{"formula": "lanthanum yttrium oxide (LaYO3)", "sg": "Ibca", "xc": "DFT-r2SCAN", "V(300 K) [A^3/atom]": 16.77, "mass density at 300 K [g/cc]": 5.46, "static-lattice bulk modulus [GPa]": 134, "bulk modulus K at T = 0 K [GPa]": 131, "bulk modulus K at T = 300 K [GPa]": 129, "heat capacity at constant pressure (T = 300 K) [J/(mol K)]": 106.0}
{"formula": "Y9In3N2", "sg": "P-3m1", "xc": "DFT-r2SCAN", "V(300 K) [A^3/atom]": 24.64, "mass density at 300 K [g/cc]": 5.65, "static-lattice bulk modulus [GPa]": 71, "bulk modulus K at T = 0 K [GPa]": 70, "bulk modulus K at T = 300 K [GPa]": 69, "heat capacity at constant pressure (T = 300 K) [J/(mol K)]": 342}
{"formula": "ordered In0.125Ga0.875N", "sg": "Cm", "xc": "DFT-r2SCAN", "V(300 K) [A^3/atom]": 11.96, "mass density at 300 K [g/cc]": 6.20, "static-lattice bulk modulus [GPa]": 187, "bulk modulus K at T = 0 K [GPa]": 182, "bulk modulus K at T = 300 K [GPa]": 181, "heat capacity at constant pressure (T = 300 K) [J/(mol K)]": 36.0}
{"formula": "ordered Ga0.25Al0.75Sb", "sg": "P-43m", "xc": "r2SCAN+rVV10", "V(300 K) [A^3/atom]": 29.19, "mass density at 300 K [g/cc]": 4.53, "static-lattice bulk modulus [GPa]": 57, "bulk modulus K at T = 0 K [GPa]": 56, "bulk modulus K at T = 300 K [GPa]": 56, "heat capacity at constant pressure (T = 300 K) [J/(mol K)]": 46.0}
{"formula": "Ni2SiO4", "sg": "Fd-3m", "experiment": "volume 9.30 Å³/atom (293 K, diffraction), density 5.348 g/cm³ (γ (spinel), 296 K, X-ray diffraction), bulk modulus 214 GPa (spinel, powder, static compression XRD), heat capacity 120.8 J/(mol K) (298.15 K, evaluated compilation)", "xc": "r2SCAN+U", "V(300 K) [A^3/atom]": 9.44, "mass density at 300 K [g/cc]": 5.26, "static-lattice bulk modulus [GPa]": 225, "bulk modulus K at T = 0 K [GPa]": 218, "bulk modulus K at T = 300 K [GPa]": 216, "heat capacity at constant pressure (T = 300 K) [J/(mol K)]": 122.5}
{"formula": "zinc-blende BeS", "sg": "F-43m", "experiment": "density 2.36 g/cm³ (cubic, 298 K), bulk modulus 105 GPa, heat capacity 34.1 J/(mol K) (298 K)", "xc": "DFT-r2SCAN", "V(300 K) [A^3/atom]": 14.62, "mass density at 300 K [g/cc]": 2.33, "static-lattice bulk modulus [GPa]": 98, "bulk modulus K at T = 0 K [GPa]": 94, "bulk modulus K at T = 300 K [GPa]": 94, "heat capacity at constant pressure (T = 300 K) [J/(mol K)]": 36.6}
{"formula": "antifluorite Mg2Ge", "sg": "Fm-3m", "experiment": "density 3.08 g/cm³ (antifluorite), bulk modulus 54.6 GPa (Voigt average from measured stiffnesses), heat capacity 16.62 cal/(mol K) (298 K)", "xc": "DFT-r2SCAN", "V(300 K) [A^3/atom]": 21.85, "mass density at 300 K [g/cc]": 3.07, "static-lattice bulk modulus [GPa]": 56, "bulk modulus K at T = 0 K [GPa]": 54, "bulk modulus K at T = 300 K [GPa]": 53, "heat capacity at constant pressure (T = 300 K) [J/(mol K)]": 70.5}
{"formula": "beta-copper pyrovanadate (Cu2V2O7)", "sg": "C2/c", "experiment": "volume 13.30 Å³/atom (diffraction), density 3.86 g/cm³ (β (ziesite), measured specific gravity, synthetic), bulk modulus 53.9 GPa (single crystal, single-crystal X-ray diffraction in helium)", "xc": "DFT-r2SCAN", "V(300 K) [A^3/atom]": 13.36, "mass density at 300 K [g/cc]": 3.85, "static-lattice bulk modulus [GPa]": 70, "bulk modulus K at T = 0 K [GPa]": 68, "bulk modulus K at T = 300 K [GPa]": 67, "heat capacity at constant pressure (T = 300 K) [J/(mol K)]": 204}
{"formula": "yttrium oxyfluoride (YOF)", "sg": "P21/c", "experiment": "YOF (R-3m): volume 13.10 Å³/atom (diffraction); YOF (rhombohedral, R-3m): density 5.23 g/cm³ (powder, X-ray density, X-ray diffraction)", "xc": "DFT-r2SCAN", "V(300 K) [A^3/atom]": 14.32, "mass density at 300 K [g/cc]": 4.79, "static-lattice bulk modulus [GPa]": 129, "bulk modulus K at T = 0 K [GPa]": 126, "bulk modulus K at T = 300 K [GPa]": 125, "heat capacity at constant pressure (T = 300 K) [J/(mol K)]": 62.4}
{"formula": "MgCdTe2", "sg": "R3m", "xc": "r2SCAN+rVV10", "V(300 K) [A^3/atom]": 34.17, "mass density at 300 K [g/cc]": 4.76, "static-lattice bulk modulus [GPa]": 40, "bulk modulus K at T = 0 K [GPa]": 40, "bulk modulus K at T = 300 K [GPa]": 40, "heat capacity at constant pressure (T = 300 K) [J/(mol K)]": 95.6}
{"formula": "CuInTe2", "sg": "I-42d", "experiment": "volume 29.33 Å³/atom (diffraction), density 6.1 g/cm³ (chalcopyrite), bulk modulus 36 GPa (chalcopyrite)", "xc": "r2SCAN+rVV10", "V(300 K) [A^3/atom]": 30.06, "mass density at 300 K [g/cc]": 5.99, "static-lattice bulk modulus [GPa]": 52, "bulk modulus K at T = 0 K [GPa]": 51, "bulk modulus K at T = 300 K [GPa]": 50, "heat capacity at constant pressure (T = 300 K) [J/(mol K)]": 97.6}
{"formula": "Hf6Al6N", "sg": "Fd-3m", "xc": "DFT-r2SCAN", "V(300 K) [A^3/atom]": 17.28, "mass density at 300 K [g/cc]": 9.22, "static-lattice bulk modulus [GPa]": 136, "bulk modulus K at T = 0 K [GPa]": 134, "bulk modulus K at T = 300 K [GPa]": 132, "heat capacity at constant pressure (T = 300 K) [J/(mol K)]": 298}
{"formula": "ScAlN2", "sg": "Pmc21", "xc": "DFT-r2SCAN", "V(300 K) [A^3/atom]": 12.25, "mass density at 300 K [g/cc]": 3.39, "static-lattice bulk modulus [GPa]": 143, "bulk modulus K at T = 0 K [GPa]": 141, "bulk modulus K at T = 300 K [GPa]": 141, "heat capacity at constant pressure (T = 300 K) [J/(mol K)]": 68.4}
{"formula": "Ga4As3N", "sg": "P-43m", "xc": "DFT-r2SCAN", "V(300 K) [A^3/atom]": 19.57, "mass density at 300 K [g/cc]": 5.49, "static-lattice bulk modulus [GPa]": 88, "bulk modulus K at T = 0 K [GPa]": 86, "bulk modulus K at T = 300 K [GPa]": 85, "heat capacity at constant pressure (T = 300 K) [J/(mol K)]": 180.8}
{"formula": "ordered ZnSe0.75S0.25", "sg": "P-43m", "xc": "DFT-r2SCAN", "V(300 K) [A^3/atom]": 22.11, "mass density at 300 K [g/cc]": 4.98, "static-lattice bulk modulus [GPa]": 68, "bulk modulus K at T = 0 K [GPa]": 67, "bulk modulus K at T = 300 K [GPa]": 66, "heat capacity at constant pressure (T = 300 K) [J/(mol K)]": 47.2}
{"formula": "HfZrO4", "sg": "P21", "xc": "DFT-r2SCAN", "V(300 K) [A^3/atom]": 11.37, "mass density at 300 K [g/cc]": 8.12, "static-lattice bulk modulus [GPa]": 214, "bulk modulus K at T = 0 K [GPa]": 207, "bulk modulus K at T = 300 K [GPa]": 203, "heat capacity at constant pressure (T = 300 K) [J/(mol K)]": 114.6}
{"formula": "MgB9N", "sg": "R-3m", "experiment": "volume 7.96 Å³/atom (293 K, diffraction), density 2.57 g/cm³ (trigonal, X-ray density from lattice parameters)", "xc": "DFT-r2SCAN", "V(300 K) [A^3/atom]": 7.98, "mass density at 300 K [g/cc]": 2.56, "static-lattice bulk modulus [GPa]": 215, "bulk modulus K at T = 0 K [GPa]": 208, "bulk modulus K at T = 300 K [GPa]": 206, "heat capacity at constant pressure (T = 300 K) [J/(mol K)]": 129}
{"formula": "SrAl2Ge2", "sg": "P-3m1", "xc": "DFT-r2SCAN", "V(300 K) [A^3/atom]": 23.40, "mass density at 300 K [g/cc]": 4.07, "static-lattice bulk modulus [GPa]": 61, "bulk modulus K at T = 0 K [GPa]": 60, "bulk modulus K at T = 300 K [GPa]": 58, "heat capacity at constant pressure (T = 300 K) [J/(mol K)]": 117.5}
{"formula": "ordered Ga0.875Al0.125Sb", "sg": "F-43m", "xc": "r2SCAN+rVV10", "V(300 K) [A^3/atom]": 28.72, "mass density at 300 K [g/cc]": 5.38, "static-lattice bulk modulus [GPa]": 56, "bulk modulus K at T = 0 K [GPa]": 55, "bulk modulus K at T = 300 K [GPa]": 55, "heat capacity at constant pressure (T = 300 K) [J/(mol K)]": 47.4}
{"formula": "Zn4TeSe3", "sg": "P-43m", "xc": "r2SCAN+rVV10", "V(300 K) [A^3/atom]": 24.01, "mass density at 300 K [g/cc]": 5.41, "static-lattice bulk modulus [GPa]": 63, "bulk modulus K at T = 0 K [GPa]": 62, "bulk modulus K at T = 300 K [GPa]": 61, "heat capacity at constant pressure (T = 300 K) [J/(mol K)]": 191.2}
{"formula": "ScAl3N4", "sg": "Cm", "xc": "DFT-r2SCAN", "V(300 K) [A^3/atom]": 11.44, "mass density at 300 K [g/cc]": 3.30, "static-lattice bulk modulus [GPa]": 186, "bulk modulus K at T = 0 K [GPa]": 181, "bulk modulus K at T = 300 K [GPa]": 181, "heat capacity at constant pressure (T = 300 K) [J/(mol K)]": 129.6}
{"formula": "rhombohedral LaNiO3", "experiment": "volume 11.25 Å³/atom (diffraction), density 7.219 g/cm³ (rhombohedral), bulk modulus 188 GPa (powder, room-temperature measurement)", "xc": "r2SCAN+U", "V(300 K) [A^3/atom]": 11.54, "mass density at 300 K [g/cc]": 7.07, "static-lattice bulk modulus [GPa]": 173, "bulk modulus K at T = 0 K [GPa]": 168, "bulk modulus K at T = 300 K [GPa]": 163, "heat capacity at constant pressure (T = 300 K) [J/(mol K)]": 106.0}
{"formula": "hexagonal Mn3Sn", "sg": "P63/mmc", "experiment": "volume 15.77 Å³/atom (diffraction), bulk modulus 64.5 GPa (hexagonal kagome, antiferromagnetic, single crystal, 300 K, resonant ultrasound spectroscopy)", "xc": "DFT-r2SCAN", "V(300 K) [A^3/atom]": 16.78, "mass density at 300 K [g/cc]": 7.02, "static-lattice bulk modulus [GPa]": 76, "bulk modulus K at T = 0 K [GPa]": 74, "bulk modulus K at T = 300 K [GPa]": 72, "heat capacity at constant pressure (T = 300 K) [J/(mol K)]": 99.2}
{"formula": "chalcopyrite silver gallium selenide (AgGaSe2)", "experiment": "volume 24.42 Å³/atom (diffraction), density 5.7 g/cm³ (chalcopyrite, 298 K), bulk modulus 65 GPa (chalcopyrite)", "xc": "DFT-r2SCAN", "V(300 K) [A^3/atom]": 25.06, "mass density at 300 K [g/cc]": 5.56, "static-lattice bulk modulus [GPa]": 58, "bulk modulus K at T = 0 K [GPa]": 56, "bulk modulus K at T = 300 K [GPa]": 56, "heat capacity at constant pressure (T = 300 K) [J/(mol K)]": 95.6}
{"formula": "AlB2-type MgB2", "sg": "P6/mmm", "experiment": "volume 9.68 Å³/atom (diffraction), density 2.62 g/cm³ (AlB2 type, powder, directly measured), bulk modulus 143.9 GPa (ceramic, resonant ultrasound spectroscopy), heat capacity 11.43 cal/(mol K) (293 K)", "xc": "DFT-r2SCAN", "V(300 K) [A^3/atom]": 9.70, "mass density at 300 K [g/cc]": 2.62, "static-lattice bulk modulus [GPa]": 149, "bulk modulus K at T = 0 K [GPa]": 143, "bulk modulus K at T = 300 K [GPa]": 142, "heat capacity at constant pressure (T = 300 K) [J/(mol K)]": 49.8}
{"formula": "NiSi2", "sg": "Fm-3m", "experiment": "volume 13.17 Å³/atom (diffraction), density 4.803 g/cm³ (cubic)", "xc": "DFT-r2SCAN", "V(300 K) [A^3/atom]": 13.17, "mass density at 300 K [g/cc]": 4.83, "static-lattice bulk modulus [GPa]": 162, "bulk modulus K at T = 0 K [GPa]": 158, "bulk modulus K at T = 300 K [GPa]": 155, "heat capacity at constant pressure (T = 300 K) [J/(mol K)]": 65.4}
{"formula": "WSeS", "sg": "P-3m1", "xc": "r2SCAN+rVV10", "V(300 K) [A^3/atom]": 19.51, "mass density at 300 K [g/cc]": 8.36, "static-lattice bulk modulus [GPa]": 40, "bulk modulus K at T = 0 K [GPa]": 39, "bulk modulus K at T = 300 K [GPa]": 37, "heat capacity at constant pressure (T = 300 K) [J/(mol K)]": 66.6}
{"formula": "beryllium telluride (BeTe)", "sg": "F-43m", "experiment": "density 5.09 g/cm³ (zincblende, calculated (X-ray) density), bulk modulus 66.8 GPa", "xc": "DFT-r2SCAN", "V(300 K) [A^3/atom]": 22.92, "mass density at 300 K [g/cc]": 4.95, "static-lattice bulk modulus [GPa]": 59, "bulk modulus K at T = 0 K [GPa]": 58, "bulk modulus K at T = 300 K [GPa]": 57, "heat capacity at constant pressure (T = 300 K) [J/(mol K)]": 42.0}
{"formula": "TaW7", "sg": "P4/mmm", "xc": "DFT-r2SCAN", "V(300 K) [A^3/atom]": 16.19, "mass density at 300 K [g/cc]": 18.82, "static-lattice bulk modulus [GPa]": 305, "bulk modulus K at T = 0 K [GPa]": 303, "bulk modulus K at T = 300 K [GPa]": 301, "heat capacity at constant pressure (T = 300 K) [J/(mol K)]": 192.0}
{"formula": "Mg8Pt4B", "sg": "Fd-3m", "xc": "DFT-r2SCAN", "V(300 K) [A^3/atom]": 17.86, "mass density at 300 K [g/cc]": 7.05, "static-lattice bulk modulus [GPa]": 93, "bulk modulus K at T = 0 K [GPa]": 91, "bulk modulus K at T = 300 K [GPa]": 89, "heat capacity at constant pressure (T = 300 K) [J/(mol K)]": 302}
{"formula": "alpha-WB", "sg": "I41/amd", "experiment": "volume 10.27 Å³/atom (diffraction), density 15.2 g/cm³ (298 K), bulk modulus 381 GPa (powder, radial X-ray diffraction in a diamond anvil cell to 36 GPa), heat capacity 33.52 J/(mol K) (298.16 K)", "xc": "DFT-r2SCAN", "V(300 K) [A^3/atom]": 10.42, "mass density at 300 K [g/cc]": 15.51, "static-lattice bulk modulus [GPa]": 360, "bulk modulus K at T = 0 K [GPa]": 354, "bulk modulus K at T = 300 K [GPa]": 350, "heat capacity at constant pressure (T = 300 K) [J/(mol K)]": 38.2}
{"formula": "CuInCr4Se8", "sg": "F-43m", "xc": "DFT-r2SCAN", "V(300 K) [A^3/atom]": 21.71, "mass density at 300 K [g/cc]": 5.56, "static-lattice bulk modulus [GPa]": 76, "bulk modulus K at T = 0 K [GPa]": 74, "bulk modulus K at T = 300 K [GPa]": 72, "heat capacity at constant pressure (T = 300 K) [J/(mol K)]": 332}